Simulation summary

Compound & Space group & Case & Theory & Remark & Result & measured \\
\hline
MoAl2Se4 & P-1 & - & r2SCAN+rVV10 & - & crystal density 4.79 g cm⁻³; energy above the lowest-energy combination of other phases 59 meV per atom; crystal binding energy relative to isolated atoms 4.29 eV/atom & - \\
zirconium trisulphide & P21/m & -1.5% uniaxial strain along [001] & GFN1-xTB (tight binding) & doubtful: it relaxed to a cell whose proportions differ from the given one's by over 8% & hole effective mass m_h* harmonically averaged over directions 1.401 m₀; E(ε) − E(0) 0.732 meV per atom; σ_uniaxial (tensile > 0) -0.842 GPa & unstrained ZrS3 (P21/m): hole mass = 0.87 m_e (along b, nano-ARPES) \\